Computed values

Q: What does r2SCAN with spin–orbit coupling give for CuBiS2 (Pnma) (remark: The undoped crystal's own electrons and holes change the coefficient by 10 μV/K or more up to 10¹⁹ per cm³ at 600 K and up to 10²⁰ at 900 K, and the second set's often at heavier doping and lower temperature too. Those values, of which some even have their sign reversed, hang on the gap, and on giving electrons and holes the same relaxation time. r2SCAN usually makes a gap too narrow)?
A: The undoped Seebeck coefficient (c, 300 K) is -733 μV/K, the undoped Seebeck coefficient (c, 600 K) is -342 μV/K and the undoped Seebeck coefficient (c, 900 K) is -187 μV/K.

Q: What does DFT (r2SCAN) give for a neutral tin vacancy in SnTiO4 (I4_1md) (Sn-rich chemical potentials)?
A: The unrelaxed formation energy is 13.06 eV and the change of net moment is 2 μB.

Q: What does DFT (r2SCAN) give for AgLaSi (Immm)?
A: The resistivity times mean free path along worst axis is 74.6 ×10⁻¹⁶ Ω m².

Task: estimate the PET-OMAD-S (machine-learned potential) result for InPd2La (R-3m) (remark: without LO-TO splitting).
Answer: top optical phonon 169 cm⁻¹

Task: estimate the v2-sregTM result for GaInNSb (P3m1) (at 12 GPa).
Answer: calculated band gap 0.00 eV

Q: What does r2SCAN+U give for trirutile WCr2O6 (for T = 600 K)?
A: The frequency below which heat is carried in 100 nm grains (50%) is 106 cm-1 and the frequency below which heat is carried in 100 nm grains (90%) is 306 cm-1.

Task: estimate the r2SCAN+rVV10 result for Bi4GaCa2 (I4/mmm).
Answer: permittivity at 633 nm (ε1) -14 and permittivity at 633 nm (ε2) 15

Task: estimate the DFT (LDA) result for Ag2CaGeO4 (I222) (in the SrAg2GeO4 lattice).
Answer: density of states within about 0.2 eV of the Fermi level 0.057 states/eV per atom

Q: What does r2SCAN+rVV10 give for Sn3Tl5Cl12 (P-62m)?
A: The energy of formation is -1.17 eV per atom.

Task: estimate the DD-RSH-CAM result for a hydrogen interstitial defect in trigonal Mo2HfO8 (P-31c) (remark: further charges may be stable).
Answer: transition level above valence band (+1/0) 4.54 eV and transition level below conduction band (+1/0) 1.70 eV

Q: What does DFT (r2SCAN) give for Bi2SrO6 (P6_3/mcm)?
A: The elastic constant (C11) is 170 GPa, the elastic constant (C12) is 96.1 GPa, the elastic constant (C13) is 43.3 GPa, the elastic constant (C33) is 100 GPa and the elastic constant (C44) is 23.4 GPa.

Task: estimate the DFT (r2SCAN) result for MoHf2 (Cmcm) (uniaxially strained by +1% along [010]).
Answer: lowest optical phonon at the zone centre (negative if imaginary) 73.47 cm⁻¹

Task: estimate the DFT (r2SCAN) result for MoNb2Ge6 (C222).
Answer: shear modulus 120 GPa, Young's modulus 288 GPa, Poisson ratio 0.20, density 8.38 g/cm³, hydrostatic bulk modulus 159 GPa and universal anisotropy index 0.07

Task: estimate the r2SCAN+U shifted to the HSE06 gap result for CaFeO2I (C2/m).
Answer: calculated onset above band gap 0.82 eV, onset of direct absorption at 10 per μm 3.60 eV, direct absorption at 589 nm 0.00 per μm and efficiency of an ideal solar cell 0.5 μm thick by direct absorption 4.7 %

Task: estimate the DFT (r2SCAN) result for AgPtO2 (P2/m).
Answer: lattice thermal conductivity in its best direction at 300 K by the Boltzmann equation in r2SCAN 18.54 W/(m K)

Task: estimate the r2SCAN+rVV10 result for silica (100) (P4_32_12)/sodium iodide (100), lattice match 3.
Answer: work of separation 0.0982 J/m², shortest distance across 2.09 Å and interface dipole 0.641 eV

Task: estimate the r2SCAN+rVV10 result for SnSiTe3 (P-31m) (+0.75% isotropic strain within the (0001) plane).
Answer: density of states within about 0.2 eV of the Fermi level 0.393 states/eV per atom, energy relative to the unstrained cell 0.776 meV/atom and mean in-plane stress, positive in tension 0.546 GPa

Q: What does DFT (r2SCAN) give for Ag2Mg2Sr3Sb4 (P-3m1)?
A: The elastic constant C13 is 21.37 GPa, the elastic constant C33 is 64.48 GPa, the elastic constant C44 is 27.47 GPa, the Poisson's ratio (Hill average) is 0.229, the longitudinal speed of sound in a polycrystal is 4.046 km/s and the transverse speed of sound in a polycrystal is 2.398 km/s.

Task: estimate the DFT (r2SCAN) result for Ba2PdAs2O8 (C2/m) (for T = 300 K).
Answer: frequency below which heat is carried in 100 nm grains (50%) 50 cm-1 and frequency below which heat is carried in 100 nm grains (90%) 263 cm-1

Task: estimate the r2SCAN with HSE06 band edges result for a gold interstitial defect in β-Ga2O3 (C2/m) (remark: further charges may be stable).
Answer: zero phonon line (electron capture at charge +3) 2.96 eV, relaxation energy (electron capture at charge +3) 1.95 eV, mean phonon energy (electron capture at charge +3) 45 meV, lower bound on the Huang Rhys factor (electron capture at charge +3) 43.5, classical barrier to nonradiative capture (electron capture at charge +3) 0.13 eV and emission peak if radiative (electron capture at charge +3) 1.01 eV

Task: estimate the DFT-PBEsol result for Ga4SnS7 (Pc) (+1% isotropic strain within the (001) plane).
Answer: mean electron mass 0.34 electron masses

Q: What does r2SCAN with HSE06's shift give for non-crystalline GeSbTeSe (atomic ratio Ge:Sb:Te:Se = 49:7:22:22) (remark: a learned potential made the glass; this method failed a lab check: Tauc gap, between like materials)?
A: The calculated Tauc gap is 0.605 eV.

Task: estimate the PBEsol+DMFT result for Nb2Zr2CB3 (Cmmm).
Answer: largest lasting moment of a d shell in the paramagnet 0.019 μB, largest instantaneous moment of a d shell 1.647 μB and mass enhancement of the quasiparticles 1.024

Q: What does DFT (r2SCAN) give for Sn2In6Ca (P-3m1)?
A: The bulk modulus is 43 GPa.

Q: What does hybrid DFT (HSE06) give for the (110) surface of RbNdW2O8 (C2/c) (ending in O over 2 O, from the bulk band edges) (remark: 4f levels left out)?
A: The surface electron affinity is 2.97 eV.

Task: estimate the r2SCAN+rVV10 with HSE06 band edges result for a nitrogen atom occupying a sulfur lattice site in Ba3Sb2S7 (C2/c) (8f (0.05, 0.25, 0.18), growth conditions giving the lowest defect formation energy).
Answer: formation energy with Fermi level at valence band top (charge +1) 2.19 eV, formation energy with Fermi level at valence band top (charge 0) 3.07 eV and formation energy with Fermi level at valence band top (charge -1) 4.93 eV

Q: What does DFT (r2SCAN) give for BaNi5 (P6/mmm)?
A: The absorption of a small sphere in water (400 to 700 nm) is 18 μm²/μm³ and the absorption of a small sphere in water (700 to 1350 nm) is 4.5 μm²/μm³.

Q: What does r2SCAN with HSE06 band edges give for the BaIn/amorphous silica interface (remark: a learned potential made the glass; doubtful)?
A: The hole barrier is 6.364 eV.

Task: estimate the DFT (r2SCAN) result for β-GaS (P6_3/mmc).
Answer: elastic constant C33 16.1 GPa, elastic constant C44 5.2 GPa and elastic constant C66 44.0 GPa
Experimentally, it has a C33 of 36.4 GPa (β, neutron scattering), a C44 of 9.96 GPa and a C66 of 44.3 GPa (Brillouin scattering by Polian et al.).

Q: What does PBEsol+DMFT give for AlNi2Ta (Immm)?
A: The largest lasting moment of a d shell in the paramagnet is 0.058 μB, the largest instantaneous moment of a d shell is 1.018 μB and the mass enhancement of the quasiparticles is 1.196.

Task: estimate the DFT (r2SCAN) result for CuNi6Co (P4/mmm).
Answer: energy of formation 0.02 eV per atom

Task: estimate the HSE12s result for GaCd2CuS4 (I-4).
Answer: calculated band gap 2.08 eV